Calculated properties

LiNpCu₂P₂ (No. 164); r²SCAN; Np spin moment magnitude (with SOC) 3.46 μ_B; total m_s (with SOC) 3.84 μB per formula unit
Mg₄Ag₅In (No. 123); r²SCAN; ρ 6.81 g/cm3; formation energy ΔE_cp relative to the most competing phases 16 meV per atom; cohesive energy per atom 2.54 eV/atom; density of states at the Fermi level 0.25 per eV per atom
BaSr₃Bi₄O₁₂ (No. 1); r2SCAN with spin–orbit coupling (remark: The undoped crystal's own electrons and holes change the coefficient by 10 μV/K or more up to 10¹⁸ per cm³ at 600 K and up to 10¹⁹ at 900 K, and the second set's often at heavier doping and lower temperature too. Those values, of which some even have their sign reversed, hang on the gap, and on giving electrons and holes the same relaxation time. r2SCAN usually makes a gap too narrow. HSE06 gives these bands a gap of 0.96 eV); intrinsic σ/τ along the most conductive axis at 300 K 0.00010 ×10¹⁸ per Ω m s; intrinsic σ/τ along the most conductive axis at 600 K 0.050 ×10¹⁸ per Ω m s; intrinsic σ/τ along the most conductive axis at 900 K 0.51 ×10¹⁸ per Ω m s; undoped conductivity-to-relaxation-time ratio in the second most conductive principal direction at 300 K 6.9e-05 ×10¹⁸ per Ω m s; undoped conductivity-to-relaxation-time ratio in the second most conductive principal direction at 600 K 0.038 ×10¹⁸ per Ω m s; undoped conductivity-to-relaxation-time ratio in the second most conductive principal direction at 900 K 0.41 ×10¹⁸ per Ω m s
Ni₃TiTe₅ (No. 11); r2SCAN+rVV10; calculated E_g 0.00 eV
PbS(100) [Fm3̄m] with a BaTiO₃(112̄0) [R3m] overlayer; r2SCAN+rVV10; work of separation 0.527 J/m2; minimum atom–atom distance between film and substrate 2.42 Å; interface dipole potential -0.0228 eV
BeZn₇S₅Se₃ (No. 156); r²SCAN; lowest Γ-point phonon frequency excluding acoustic modes (imaginary reported as negative) 31.67 cm-1; κ_l,avg (300 K) 13.99 W m-1 K-1; κ_L (⊥ c, 300 K) 15.69 W m-1 K-1; c-axis phonon thermal conductivity κ_ph at T = 300 K 10.61 W m-1 K-1; average κ_L at 300 K (isotopically pure) 14.66 W m-1 K-1
ZnScInS3 (Cmcm); r²SCAN; E_above_hull 94 meV per atom; cohesive energy per atom 4.06 eV/atom; ρ 3.99 g/cm3
K₅AuO₂I₂ (No. 55); r2SCAN+rVV10; second-order elastic constant C44 16.1 GPa; second-order elastic constant C55 15.9 GPa; second-order elastic constant C66 20.9 GPa
chalcopyrite MgSiP₂; HSE06; lattice parameter a 5.711 Å; c-axis length 10.17 Å; ρ 2.290 g/cm3; average distance from each atom to its closest neighbor 2.320 Å; average distance between P and its 4 nearest neighbours 2.394 Å [experiment: a = 5.718 Å (chalcopyrite, 298 K), density = 2.29 g/cm³ (chalcopyrite, from lattice constants)]
Zr₄CN₃ (No. 166); r²SCAN; lowest Γ-point phonon frequency excluding acoustic modes (imaginary reported as negative) 121.3 cm-1
YNiIO₆ (No. 149); r²SCAN; net magnetic moment μ 0.00 Bohr magnetons per atom
V2MoO8 (Cmm2); M05-2X; calculated E_g 5.34 eV
Sr₂Ag₂NpS₅ (No. 12); r²SCAN; normalized first moment of the occupied S 3p projected density of states about the VBM -2.51 eV
GaVSe₄ (No. 18); r²SCAN (remark: doubtful: the cells may be in different spin or electronic states, so their differences needn't come from the stated change); relative energy vs. Pnc2 ordering -31.90 meV per atom
perovskite NdTiO₃, for T = 600 K; r2SCAN+U; lattice contribution to the thermal conductivity along a within one grain of size 100 nm 2.4 W m-1 K-1; intragranular κ_lat along the b axis (grain size 100 nm) 2.9 W m-1 K-1; intragranular κ_lat along the c axis (grain size 100 nm) 2.6 W m-1 K-1
LaFeSi₂(100) surface (No. 63), 6.2 Å thick film; optB88-vdW; work function Φ 3.38 eV
Al (No. 166); HSE06; density of electronic states g(E) within roughly 0.4 eV on either side of the Fermi level 0.320 states/eV per atom; maximum phonon frequency at Γ (simulation cell) 292.2 cm-1
Ga₂AlN₃ (No. 44), magnesium substituting for aluminum (Mg_Al); DD-RSH-CAM (remark: further charges may be stable); ε(0/-1) − E_v 1.01 eV; E_c − ε(0/-1) 3.31 eV
Na₂O (No. 62); r²SCAN; mean atomic volume 12.8 Å^3/atom [experiment: Na2O (Fm-3m): volume = 14.25 Å³/atom (diffraction)]
Sn₄SbTe₇ (No. 164); r2SCAN+rVV10; net magnetic moment μ 0.00 Bohr magnetons per atom
Hf₂W₃Mn (No. 166); SCAN; calculated E_g 0.00 eV
Cu₂InAlS₄ (No. 82), n-type carriers; r2SCAN with spin–orbit coupling; Seebeck coefficient at 300 K and a carrier concentration of 1e+18 cm⁻³ -290 uV/K; Seebeck coefficient at 300 K and a carrier concentration of 1e+19 cm⁻³ -120 uV/K; Seebeck coefficient at 300 K and a carrier concentration of 1e+20 cm⁻³ -33 uV/K
BaZrO₃(100) [Pm3̄m] with a NbIr(101) [P4/mmm] overlayer, lattice match 3; r2SCAN+rVV10 (remark: this method failed a lab check: work of separation); work of separation 2.29 J/m2
Rb2VO3 (Cmce); r2SCAN+U; ρ 3.84 g/cm3; formation energy ΔE_cp relative to the most competing phases 53 meV per atom
La₂Al₃Sn₃ (No. 47); r²SCAN; mean Bader effective charge Q_B of La 1.20 e; mean Bader effective charge Q_B of Al -0.15 e; mean Bader effective charge Q_B of Sn -0.65 e
amorphous Hf80Ti13Ta7 oxide; r2SCAN+rVV10 (remark: a learned potential made the glass); mass density 8.754 g/cm3; E 141.102 GPa; average cation CN 6.303; mean bond length 2.073 Å; formation energy per atom (E_form) -3.632 eV/atom
Sc3Pt2Ga (P4/mmm); r²SCAN; rigidity modulus 47.8 GPa; E 127 GPa; transverse contraction ratio 0.33; ρ 9.15 g/cm3; incompressibility K 120 GPa; universal elastic anisotropy (A_U) 0.68
PtAu₃Zn₈ (No. 69); r²SCAN; mean atomic volume 17.2 Å^3/atom
amorphous Sb₄₃Te₃₁Ge₂₆; r2SCAN+rVV10 (remark: a learned potential made the glass); vibrational specific heat (harmonic, T = 100 K) 0.179 J/g·K; vibrational specific heat (harmonic, T = 150 K) 0.201 J/g·K; vibrational specific heat (harmonic, T = 200 K) 0.211 J/g·K; vibrational specific heat (harmonic, T = 250 K) 0.216 J/g·K; vibrational specific heat (harmonic, T = 300 K) 0.219 J/g·K; vibrational specific heat (harmonic, T = 400 K) 0.221 J/g·K
Bi₂SnSe₄ (No. 63); r2SCAN+rVV10; a-axis hole effective mass 0.22 m_e; hole eff. mass (b direction) 0.46 m_e; hole mass parallel to the c-axis 1.2 m_e
Ca₂Zn₃Ga₄Sn (No. 115); r²SCAN; rigidity modulus 36.8 GPa; E 91.9 GPa; transverse contraction ratio 0.25; ρ 5.60 g/cm3; incompressibility K 60.9 GPa; universal elastic anisotropy (A_U) 0.15
Mg₄Se₃O₅ (No. 146); r²SCAN; mean atomic volume 13.9 Å^3/atom